Calculated properties

Pd9CuBi2 in P4/mmm, #123, Pb at the Bi position, on 1 of 4 sublattice sites | r²SCAN | substitution energy: -0.09 eV
antipolar orthorhombic ZrO2, CB electrons | HSE06 + spin-orbit coupling | Seebeck coefficient at 900 K (doping 1e+18 per cm³): -745 μV/K | Seebeck coefficient at 900 K (doping 1e+19 per cm³): -547 μV/K | Seebeck coefficient at 900 K (doping 1e+20 per cm³): -350 μV/K | Seebeck coefficient at 900 K (doping 1e+21 per cm³): -168 μV/K
CaCuZnAl in R3m | r²SCAN | states at the Fermi level: 0.38 per eV per atom
amorphous Al-La-O-N (cation ratio Al:La = 77:23, N/(N+O) = 0.24) | r2SCAN+rVV10 (remark: a learned potential made the glass) | Cahill-Pohl minimum thermal conductivity at 300 K: 1.1 W/(m K) | Cahill-Pohl minimum thermal conductivity at high temperature: 1.4 W/(m K) | longitudinal speed of sound: 6.46 km/s | transverse speed of sound: 3.44 km/s
Sc4CNS2 in P2/m, #10 | r²SCAN | states at the Fermi level per eV per atom of its element (Sc 3d): 0.42 | states at the Fermi level per eV per atom of its element (C 2p): 0.053 | states at the Fermi level per eV per atom of its element (N 2p): 0.034 | states at the Fermi level per eV per atom of its element (S 3p): 0.047
Bi2WO4(TeO3)2 in C2/c, #15, O vacancy, Wyckoff position 8f (0.0, 0.1, 0.9) | HSE | transition level above valence band (+2/0): 2.13 eV | transition level below conduction band (+2/0): 1.78 eV
La3NiAl2O9 in P321, #150 | r2SCAN+U | log moment slope with log volume: 1.34 | hydrostatic bulk modulus: 190 GPa
Y2OS2 in P21/c, (10-2) surface, ending in S over Y | r²SCAN | tensile surface stress averaged over directions: 1.1 N/m
CuAu6Ge in I4/mmm, #139 | r²SCAN | interband ε2 (3 eV): 9.0 | interband ε2 (5 eV): 5.6
10H-SiC in P3m1, #156, interstitial Li atom | r2SCAN, against HSE06's band edges | defect's donor level, below the conduction-band bottom: 0.07 eV | defect's deepest level, from the nearer band edge: 0.07 eV
HfTaN in P-3m1, #164 | r²SCAN | volume: 14.3 Å³/atom
CsNdO2 in P6_3/mmc, #194 | r²SCAN | mean Bader charge (Cs): 0.78 e | mean Bader charge (Nd): 2.12 e | mean Bader charge (O): -1.45 e
RbBa2P5O15 in Pc | r2SCAN + spin-orbit coupling | valence spin splitting: 0.00 meV | conduction spin splitting: 0.00 meV
Ag2BeGeO4 in I-4 | r²SCAN | elastic constant (C11): 191 GPa | elastic constant (C12): 113 GPa | elastic constant (C13): 110 GPa | elastic constant (C33): 140 GPa | elastic constant (C44): 29.5 GPa | elastic constant (C66): 44.6 GPa
Sr2CuZn6Al in R-3m, #166 | r²SCAN | mean Bader basin volume (Sr): 21.4 Å³ | mean Bader basin volume (Cu): 17.2 Å³ | mean Bader basin volume (Zn): 21.0 Å³ | mean Bader basin volume (Al): 19.4 Å³
Pt2Ag3Au3 in Immm, #71 | r²SCAN | unscreened plasma energy of free electrons: 6.42 eV | least unscreened plasma energy over polarisations: 6.16 eV | lowest plasmon: 22.21 eV | plasmonic quality −ε1/ε2 at 633 nm: 0.86 | sunlight absorbed by an opaque piece: 30 % | daylight through a 10 nm film: 31 %
TcCl2F5 in P-1, #2 | r2SCAN+rVV10 | mean electron mass: 7.70 m_e
layered hexagonal MgMoN2, +1% axial strain in the [11-20] direction | HSE | volume: 9.6 Å³/atom; vs measured: unstrained MgMoN2 (P63/mmc): volume 9.68 Å³/atom (298 K, diffraction)
kesterite Cu2ZnSnSe4 in I-4, +2.25% biaxial strain in the (110) plane | GGA-PBEsol | energy relative to the unstrained cell: 7.735 meV/atom | mean in-plane stress, positive in tension: 2.449 GPa
ScSb3Te6 in R-3m, #166 | r2SCAN+rVV10 | percent change of axes for 1 percent of volume (a): 0.17 | percent change of axes for 1 percent of volume (c): 0.66
Li5S2Cl in P21/c | r²SCAN | mean electron mass: 0.49 m_e
KMgAsO4 in P2_1, #4 | r²SCAN | bulk modulus: 37 GPa
Ti5Al2 in C2/m, #12 | SCAN+rVV10 | energy of formation: -0.27 eV/atom
YInVCl6 in P-31c, #163 | r2SCAN+U+rVV10 | volume: 29.0 Å³/atom